First-principles data

## C<sub>6</sub>Cl<sub>2</sub>N<sub>2</sub>S<sub>4</sub> (space group P2<sub>1</sub>/c), at 8 GPa
r2SCAN+D3(BJ)-ATM results
average volume per atom: 13.1 A^3/atom
measured: C6Cl2N2S4 (P21/c) at ambient pressure: volume 16.90 Å³/atom (293 K, diffraction)

## CdInCsCl<sub>6</sub> (space group P312)
GGA-PBEsol results
average volume per atom: 33.1 A^3/atom

## AlIn<sub>3</sub>Cl<sub>6</sub> (space group Cmc2<sub>1</sub>)
r2SCAN+rVV10 results
average volume per atom: 31.1 A^3/atom

## SrCaNi2Zn (space group Imm2)
GGA-PBEsol results
average volume per atom: 19.7 A^3/atom